r2SCAN meta-GGA gives monoclinic Hf$_{2}$Al$_{3}$Si$_{2}$ (#12) a mean Bader basin volume (Hf) of 15.1 Å³, a mean Bader basin volume (Al) of 12.8 Å³ and a mean Bader basin volume (Si) of 22.8 Å³.
r2SCAN+rVV10 predicts that monoclinic ordered Cs$_{3}$AuI$_{0.5}$Br$_{1.5}$ (#12) has a volume of 48.3 Å³ per atom.
BLYP predicts that the monoclinic Ir$_{2}$Co (100) surface (#12) (slab thickness = 4.7 Å) (remark: doubtful: it includes the strain energy of another functional's geometry) has a surface energy of 2.21 J/m².
GW (G0W0@HSE06) gives orthorhombic PtSiSb (#61) a computed least direct gap of 0.57 eV, a quasiparticle weight at valence top of 0.80, a quasiparticle weight at conduction bottom of 0.79 and a computed least direct gap with spin-orbit coupling of 0.58 eV.
r2SCAN+rVV10 predicts that monoclinic Na$_{2}$CeSnI$_{8}$ (#10) has a magnetisation of 0.019 T and a spin polarisation at Fermi level of 58 %.
r2SCAN meta-GGA gives monoclinic Cs$_{4}$UO$_{2}$(CO$_{3}$)$_{3}$ (#15) a mean Bader charge (Cs) of 0.90 e, a mean Bader charge (U) of 3.00 e, a mean Bader charge (C) of 2.33 e and a mean Bader charge (O) of -1.24 e.
DD-r2SCANH predicts that monoclinic lithium metavanadate (LiVO$_{3}$) (#14) has an excess of the least direct gap over the band gap by DD-r2SCANH of 0.01 eV.
r2SCAN meta-GGA gives cubic La$_{6}$Mg$_{2}$CO (#225) (remark: metallic, and in good metals electrons carry most of the heat) a bulk over shear modulus of 1.70, a longitudinal sound speed of 4.26 km/s, a transverse sound speed of 2.44 km/s, a mean sound speed of 2.71 km/s, a Debye temperature of 265 K and a minimum lattice thermal conductivity of 0.55 W/(m K).
As measured, K2Mo2O7 (P-1) has a volume of 15.79 Å³/atom (diffraction). PBE+U gives K2Mo2O7 (P-1) a volume of 17.1 Å³ per atom.
r2SCAN+rVV10 predicts that rhombohedral Rb$_{4}$LaCe$_{3}$S$_{8}$ (#166) has an electron effective mass of 2.80 electron masses.
r2SCAN meta-GGA predicts that CaMgNiGe2 (I-4m2) has a nearest neighbours (Ge–Ge) of 2.47 Å, a nearest neighbours (Mg–Ge) of 2.55 Å, a nearest neighbours (Ni–Ge) of 2.55 Å and a nearest neighbours (Ca–Ge) of 3.16 Å.
HISS+SOC gives Mo4W5 (P-3m1) a density of states within about 0.2 eV of the Fermi level of 0.283 states/eV per atom.